First-principles data

[r2SCAN+U] Ag₃CoF₆ (P2₁/c): net magnetic moment μ = 0.00 Bohr magnetons per atom
[r2SCAN] La4Sn2As (I-42d): net magnetic moment μ = 0.10 Bohr magnetons per atom
[AK13] KCoO2 (P4/nmm) (remark: not the ground state): net magnetic moment μ = 1.00 Bohr magnetons per atom
[HSE06] Ag2CrO2 (P-3m1): net magnetic moment μ = 0.56 Bohr magnetons per atom
[r2SCAN+rVV10] BaCrNiAs₂ (I4̄m2), +2.4% biaxial strain in the (100) plane (remark: doubtful): net magnetic moment μ = 0.40 Bohr magnetons per atom
[r2SCAN] AgCd₂TeO₆ (P1): net magnetic moment μ = 0.00 Bohr magnetons per atom
[r2SCAN+U] CrGeAsO₆ (P4₂nm): net magnetic moment μ = 0.00 Bohr magnetons per atom
[HSEsol] FeNi₂Ga (P4/mmm), at 5 GPa: net magnetic moment μ = 0.99 Bohr magnetons per atom [expt.: FeNi2Ga (orthorhombic martensite) at ambient pressure: saturation moment per atom = 0.792 μB (5 K)]
[r2SCAN] CoPd₅ (Cmmm), spins parallel: net magnetic moment μ = 0.66 Bohr magnetons per atom
[PBEsol] ordered Ta₀.₅Nb₀.₅Fe₂Pt (P4/mmm), 2 + 2 superlattice: net magnetic moment μ = 0.69 Bohr magnetons per atom
[revTPSS] CdCl2-type CoCl2 (R-3m) (remark: it relaxed far from the starting structure): net magnetic moment μ = 1.00 Bohr magnetons per atom
[r2SCAN] V6NiGa (Pm-3): net magnetic moment μ = 0.35 Bohr magnetons per atom
[r2SCAN+rVV10] PbCdSiSe₄ (Fdd2): net magnetic moment μ = 0.00 Bohr magnetons per atom
[r2SCAN+rVV10] CsNpSeF₂ (Cmcm): net magnetic moment μ = 0.80 Bohr magnetons per atom
[DD-RSH-CAM] LiRuF₆ (P312), +2.4% biaxial strain in the (0001) plane, other dimensions held: net magnetic moment μ = 0.38 Bohr magnetons per atom
[r2SCAN+rVV10] RaPuS₃ (Pnma): net magnetic moment μ = 0.80 Bohr magnetons per atom
[r2SCAN] La2Ru (Pnma): net magnetic moment μ = 0.00 Bohr magnetons per atom
[r2SCAN] cesium hexafluororhenate(IV) (P3̄m1), -1.5% biaxial strain in the (0001) plane: net magnetic moment μ = 0.33 Bohr magnetons per atom
[r2SCAN+U] V5W3O20 (P-1): net magnetic moment μ = 0.11 Bohr magnetons per atom
[r2SCAN+rVV10] NaAgInCl₆ (P312): net magnetic moment μ = 0.11 Bohr magnetons per atom
[r2SCAN] FeAt₃O₉ (P6₃): net magnetic moment μ = 0.00 Bohr magnetons per atom
[r2SCAN+rVV10] UHf4N6 (Cmcm): net magnetic moment μ = 0.00 Bohr magnetons per atom
[AM05+SOC] Al₂Co₃RhNi₂ (Fmmm): net magnetic moment μ = 0.62 Bohr magnetons per atom
[r2SCAN+U] MnSiF6 (R-3): net magnetic moment μ = 0.00 Bohr magnetons per atom
[r2SCAN+rVV10] TiMnTe4 (C2/m), at 8 GPa: net magnetic moment μ = 0.56 Bohr magnetons per atom
[HISS] cobalt hexafluorozirconate (R3̄), at 3 GPa: net magnetic moment μ = 0.38 Bohr magnetons per atom
[PBEsol] CoNiCu₃ (Imm2), +5.4% shear strain between [001] and [010]: net magnetic moment μ = 0.37 Bohr magnetons per atom
[HSE06] Ag₂HgGeSe₂S₂ (C2): net magnetic moment μ = 0.00 Bohr magnetons per atom
[r2SCAN+U+rVV10] SnV₂O₅ (C2/c): net magnetic moment μ = 0.00 Bohr magnetons per atom
[r2SCAN] Mo₃Os₂C (P4₁32): net magnetic moment μ = 0.00 Bohr magnetons per atom
[r2SCAN] Hf₂WB₆ (P6/mmm): net magnetic moment μ = 0.05 Bohr magnetons per atom
[LDA (VWN)] CoPt₃ (Pm3̄m): net magnetic moment μ = 0.68 Bohr magnetons per atom [expt.: saturation moment per atom = 0.61 μB]